First-principles data

In experiments on Bi2MgO6 (P42/mnm), the optical gap is 1.61 eV (diffuse reflectance). HSE gives Bi<sub>2</sub>MgO<sub>6</sub> in #150 a computed band gap E<sub>g</sub> of 1.75 eV.
HSE gives Ni<sub>2</sub>PdPt in #123 a computed band gap E<sub>g</sub> of 0.00 eV.
HSE gives ordered Hf<sub>3</sub>Te<sub>0.5</sub>Se<sub>1.5</sub> in #38 (keeping the Ti<sub>6</sub>TeSe<sub>3</sub> lattice) a computed band gap E<sub>g</sub> of 0.00 eV.
LC-ωPBE predicts that MgCdHg<sub>2</sub>Se<sub>4</sub> in #2 (+1.2% isotropic strain within the (010) plane) has a computed band gap E<sub>g</sub> of 6.65 eV.
HSE predicts that Ca<sub>4</sub>Sn<sub>2</sub>TeSe<sub>5</sub> in #12 has a computed band gap E<sub>g</sub> of 1.72 eV.
HSE gives GeSi<sub>5</sub>C<sub>6</sub> in #157 a computed band gap E<sub>g</sub> of 3.23 eV.
r²SCAN gives Ta<sub>6</sub>Nb<sub>3</sub>Pt in #11 a computed band gap E<sub>g</sub> of 0.00 eV.
HSE gives Mn<sub>4</sub>RuGe in #65 a computed band gap E<sub>g</sub> of 0.00 eV.
As measured, LaAlO3 (perovskite, R-3c) has a band gap of 5.6 eV. r2SCANh gives LaAlO<sub>3</sub> in #2 a computed band gap E<sub>g</sub> of 5.06 eV.
r²SCAN predicts that PtAuBi3 in P21/m (on the lattice of NiAuBi3) has a computed band gap E<sub>g</sub> of 0.00 eV.
r2SCAN+rVV10 predicts that C17H13ClCuN2O6 in P-1 has a computed band gap E<sub>g</sub> of 1.77 eV.
r²SCAN gives AlCr<sub>2</sub>Te<sub>4</sub> in #164 a computed band gap E<sub>g</sub> of 0.00 eV.
PBEsol+D3(BJ) gives HgAl<sub>2</sub>Po<sub>4</sub> in #82 (+3% biaxial strain in (001), no Poisson relaxation) a computed band gap E<sub>g</sub> of 0.35 eV.
r²SCAN gives ZrSb<sub>2</sub> in #62 a computed band gap E<sub>g</sub> of 0.00 eV.
LDA predicts that Zn3Pb3Se5Te in P3m1 has a computed band gap E<sub>g</sub> of 0.46 eV.
GGA-PBEsol predicts that Ni4SnSb in P4mm (+4.5% shear strain between [001] and [110]) has a computed band gap E<sub>g</sub> of 0.00 eV.
GGA-PBEsol predicts that ordered Sn<sub>0.125</sub>Si<sub>0.875</sub> in #115 (keeping the GeSi<sub>7</sub> lattice) (remark: doubtful: the gap is so narrow that the bands may be crossed or inverted) has a computed band gap E<sub>g</sub> of 0.02 eV.
r²SCAN predicts that SrPdCuZn<sub>2</sub> in #44 has a computed band gap E<sub>g</sub> of 0.00 eV.
HSE gives Tl2B2S5 in Cmcm a computed band gap E<sub>g</sub> of 2.88 eV.
HSE predicts that BeSrCaFeO6 in F-43m has a computed band gap E<sub>g</sub> of 0.00 eV.
HSE gives K<sub>2</sub>VBr<sub>6</sub> in #12 a computed band gap E<sub>g</sub> of 1.61 eV.
r2SCAN+D4 predicts that AlGeTe in R-3m has a computed band gap E<sub>g</sub> of 0.92 eV.
HSE predicts that Hf2CrB6 in P6/mmm has a computed band gap E<sub>g</sub> of 0.00 eV.
r²SCAN gives Hf<sub>3</sub>V<sub>8</sub>Mo in #156 a computed band gap E<sub>g</sub> of 0.00 eV.
As measured, Al2Se3 (Cc) has a band gap of 3.1 eV. HSE gives Al2Se3 in Cc a computed band gap E<sub>g</sub> of 2.97 eV.
HSE gives ScPdP in #189 a computed band gap E<sub>g</sub> of 0.00 eV.
Experimentally, CdIn2S4 (Fd-3m) has a band gap of 2.3 eV (spinel). LC-ωPBE gives spinel CdIn<sub>2</sub>S<sub>4</sub> (at the r²SCAN equilibrium geometry) a computed band gap E<sub>g</sub> of 7.10 eV.
HSE predicts that AgCr4MnSe8 in F-43m (-2.4% biaxial strain in the (001) plane) has a computed band gap E<sub>g</sub> of 0.00 eV.
HSE gives a disordered solid solution of Ta<sub>2</sub>V<sub>0.25</sub>Fe<sub>0.75</sub>O<sub>6</sub> in #136 a computed band gap E<sub>g</sub> of 1.59 eV.
evGW0@r2SCAN predicts that Ba<sub>2</sub>Te<sub>2</sub>SeS in #1 (-2.4% isotropic strain within the (001) plane) has a computed band gap E<sub>g</sub> of 1.78 eV.
r²SCAN predicts that wolframite InTaO<sub>4</sub> has a computed band gap E<sub>g</sub> of 4.24 eV.
GW (G0W0 from r2SCAN) gives Rb<sub>2</sub>PdH<sub>6</sub> in #225 (+1% isotropic strain within the (001) plane) a computed band gap E<sub>g</sub> of 6.17 eV.